Simulation summary

LiAlTiO4 (space group Imma), (110) surface
functional: DFT-r2SCAN
surface energy: 1.15 J/m^2

TiS (space group P63/mmc)
functional: vdW-DF2
calculated energy gap: 0.00 eV

Th (thorium) (space group Fm-3m, no. 225)
functional: PBEsol with spin–orbit coupling
phonon energy at which the cumulative resistivity at 77 K reaches 50% of its total: 9.1 meV

LaAsO3 (space group P2_1/m, no. 11)
functional: DFT-r2SCAN
compression modulus: 107 GPa

T2-MgAl2C2 (space group P-3m1), (01-12) surface
functional: DFT-r2SCAN
surface energy: 1.75 J/m^2

Al4SiC4 (space group P6_3mc, no. 186)
functional: DFT-r2SCAN
pressure dependence ∂νi/∂P of the highest-frequency vibration: 5.3 cm-1/GPa
Grüneisen constant of the highest-frequency vibration: 1.05
min. Grüneisen γ (modes ≥ 50 cm-1): -0.3
volumetric elastic modulus: 180 GPa
expt.: bulk modulus 182 GPa (powder, 295 K, energy-dispersive synchrotron X-ray diffraction to 6 GPa)

Al5O7(OH) (space group P6_3mc, no. 186)
functional: DFT-r2SCAN
ΔEf: -3.07 eV per atom

RuIr4 (space group I4/m)
functional: Meep, on r2SCAN
wire-grid polarisation extinction ratio for 365 nm light: 34.0 dB
365 nm transmittance as a wire-grid polarizer: 75 %

Cr2SiO6 (space group Pnnm, no. 58)
functional: r2SCAN+U
saturation magnetisation μ_0M_s: 0.55 T
spin polarisation at the Fermi level: 100 %

C6H10BaNiO11 (space group Cc, no. 9)
functional: r2SCAN+U+rVV10
onset of opposite-spin states below the top of the valence band: 0.48 eV
spin splitting between the conduction band edges: 0.04 eV

Tb2RhSi3 (space group P63/mmc)
functional: DFT-r2SCAN
ε2^inter(3 eV): 13
ε2^inter(5 eV): 9.5

TlCuPO4 (space group C2/c), at 600 K
functional: DFT-r2SCAN
heat-carrier mean free path (median): 1.1 nm
median vg (heat carriers): 1.5 km s⁻¹
median relaxation time τ of the heat carriers: 0.76 ps

MnAuSn2 (space group P-3m1)
functional: DFT-r2SCAN
EFG Vzz (Mn): -3.75 ×10²¹ V/m²
asymmetry parameter of the electric field gradient at Mn: 0.00
Mn quadrupolar coupling magnitude: 29.9 MHz
highest NQR transition frequency for Mn: 8.98 MHz
EFG Vzz (Sn): 9.00 ×10²¹ V/m²
asymmetry parameter of the electric field gradient at Sn: 0.00

SrPdAl11 (space group C2/m)
functional: DFT-r2SCAN
compression modulus: 81 GPa

θ-Al2O3 (space group C2/m), Hf on Al's site next to Si on Al's site
functional: DFT-r2SCAN
minimum computed energy of the pair at 4.31 Å relative to the pair at its shortest separation (total charge +2): -0.07 eV

SrZn2GaSi (space group I4mm, no. 107)
functional: DFT-r2SCAN
average volume of strontium atoms by Bader partitioning: 18.4 Å^3
average volume of zinc atoms by Bader partitioning: 17.2 Å^3
average volume of gallium atoms by Bader partitioning: 21.1 Å^3
average volume of silicon atoms by Bader partitioning: 23.4 Å^3

Pnnm FeSe2(101) grown on F-43m ZnSe(110)
functional: r2SCAN+rVV10
work of separation: 0.51 J/m^2
shortest film–substrate distance: 2.54 Å
interface dipole potential: -0.28 eV

ZnTcF6 (space group R-3, no. 148)
functional: DFT-r2SCAN
effective density of states in the valence band at 300 K: 4.4e+20 cm^-3
energy offset ΔE to the next same-spin valence band: 0.06 eV
separation of the valence-band edges of the two spin channels: 2.10 eV

LiCd2InSe4 (space group Cm)
functional: r2SCAN+rVV10
conduction-band effective mass along b: 0.16 m₀
electron effective mass at 23° from the normal to the ab plane: 0.17 m₀
me* at 4° from [10−1]: 0.19 m₀

Sr3Cu9Ga2 (space group Immm, no. 71)
functional: DFT-r2SCAN
average partial charge on strontium by Bader partitioning: 1.34 e
average partial charge on copper by Bader partitioning: -0.41 e
average partial charge on gallium by Bader partitioning: -0.15 e

Sc2GeSe (space group R-3m, no. 166)
functional: DFT-r2SCAN
remark: metallic, and in good metals electrons carry most of the heat
κe (Wiedemann–Franz, 300 K): 29 W/m·K
Pugh ratio (K/G): 1.57
P-wave velocity VP: 5.54 km s⁻¹
transverse elastic wave velocity vt: 3.25 km s⁻¹
mean sound velocity vm: 3.60 km s⁻¹
θD: 389 K
minimum lattice thermal conductivity: 0.88 W/m·K

sigma-nickel pyrophosphate
functional: r2SCAN+U
net spin moment: 0.00 μ_B/atom

Fr2Cd2Te2S (space group C2/m, no. 12)
functional: r2SCAN+rVV10
ΔEf: -0.97 eV per atom

LaWO4Br (space group C2/m, no. 12)
functional: DFT-r2SCAN
EFG Vzz (La): 3.72 ×10²¹ V/m²
asymmetry parameter of the electric field gradient at La: 0.42
La quadrupolar coupling magnitude: 18.6 MHz
highest NQR transition frequency for La: 3.90 MHz
EFG Vzz (W): 17.4 ×10²¹ V/m²
asymmetry parameter of the electric field gradient at W: 0.30

CuIrS2 (space group P1)
functional: DFT-r2SCAN
E_above_hull: 88 meV atom⁻¹
cohesive energy (E_coh): 4.58 eV per atom
mass per unit volume: 7.95 g cm⁻³
DFT+SOC formation energy: -0.346 eV per atom

HgZn2In2O6 (space group R3m, no. 160)
functional: DFT-PBEsol
lowest Γ-point phonon frequency excluding acoustic modes (imaginary reported as negative): 15.54 cm⁻¹

amorphous Si31.6Al2O66.3
functional: r2SCAN+rVV10
remark: a learned potential made the glass; the cells have voids; this method failed its lab check; its conductivities tend to be low
harmonic Allen-Feldman heat conductivity at 300 K: 0.931 W/m·K
thermal diffusivity at 300 K: 0.568 mm²/s

Nb2PbC (space group P6_3/mmc, no. 194)
functional: DFT-r2SCAN
ΔEf: -0.35 eV per atom

NiScGaO4 (space group Imma, no. 74), absolute temperature 600 K
functional: r2SCAN+U
lattice thermal conductivity: 13 W/m·K
kL (no isotope scattering): 13 W/m·K
κL at 100 nm grain size: 7.1 W/m·K
thermal diffusivity due to phonons: 3.6 mm²/s
isochoric heat capacity per unit volume: 3.55 MJ/(m³ K)
heat-capacity-weighted mean anharmonic linewidth relative to frequency (%): 2.7

PdCrTe4 (space group P2/m, no. 10)
functional: r2SCAN+rVV10
logarithmic volume derivative of the magnetic moment: 0.36
bulk modulus B: 43.2 GPa

Sr3Zn2Si3 (space group Cmcm, no. 63)
functional: DFT-r2SCAN
ε1 at 633 nm: 6.7
imaginary relative permittivity (2nk) at 633 nm: 14

Sr2PdAgIn4 (space group Amm2, no. 38)
functional: DFT-r2SCAN
spectral width of the hyperbolic regime: 0.00 eV
⟨ε2^inter⟩ (800–2500 nm): 33